crystal; symmetry; system; functional; remark; calculated band-gap energy [eV]; lab value
GeSi2; P3m1; -1% uniaxial strain along [0001]; PBEsol; -; 0.37; -
NaLiTiF6; P312; -; HSE06; -; 7.26; -
P2Te2O9; Cc; -; HSE06; -; 5.09; band gap = 4.3 eV
cubic FLi3Te; Pm-3m; -; r2SCAN; -; 3.34; -
rhombohedral C2GeMo; R3m; keeping the MoSiC2 lattice; r2SCAN+SOC; -; 0.00; -
trigonal ordered In0.5Al0.5N; P3m1; -; GW (G0W0@PBE); -; 1.88; In0.5Al0.5N (alloy, wurtzite, P63mc): optical gap = 2.56 eV (film, sputtered on sapphire, degenerate n-type 10^20-10^21 cm-3, Burstein-Moss shifted)
aluminium arsenide; -; -2.25% biaxial strain parallel to (001); LDA; -; 1.31; unstrained AlAs (zinc blende, F-43m): band gap = 2.2 eV (300 K)
cubic scandium(III) nitride (001); -; 11.3 Å thick film; PBE0; -; 1.73; bulk ScN (rock salt, Fm-3m): band gap = 1.2 eV (ARPES)
rhombohedral Sb; R-3m; -; PBEsol; -; 0.00; Sb (amorphous): band gap = 0.1 eV
rhombohedral CdF6Sn; R-3; -; HSE06; -; 6.19; -
rhombohedral O9Pr4Sr3; R3; -; HSE06; 4f levels left out; 4.74; -
LiTlCdO3; Imm2; -; r2SCAN; -; 0.30; -
trigonal trimagnesium diphosphide; P-3m1; -; DD-r2SCANH; -; 2.21; Mg3P2 (Ia-3): band gap = 1.6 eV (approximate value)
PdSn7F32; P4/mmm; -; HSE06; -; 2.52; -
wurtzite magnesium selenide; -; -1% biaxial strain parallel to (0001); PBE0@PBE; -; 4.35; unstrained MgSe (zincblende, F-43m): band gap = 4.0 eV
B1 rubidium chloride; -; -; PBE; -; 4.84; band gap = 8.2 eV (NaCl type)
rhombohedral F6GeMn; R-3; -; HSE06; -; 5.25; -
tetragonal calcium lanthanum sulphide; I-42d; -; HSE06; -; 3.06; CaLa2S4 (Th3P4 type, I-43d): band gap = 2.7 eV (powder)
cubic trimagnesium dinitride; Pn-3m; -; HSE06; -; 2.24; Mg3N2 (Ia-3): band gap = 2.8 eV
cubic BeF3Tl; Pm-3m; -; PBE; -; 3.85; -
monoclinic barium selenite; P2_1/m; -; HSE06; -; 5.36; -
orthorhombic KP5; Imm2; -; HSE06; -; 1.96; -
triclinic AsAu2S2; P-1; -; HSE06; -; 1.32; -
BaIn2Te4; Cccm; -; r2SCAN+rVV10; -; 1.25; -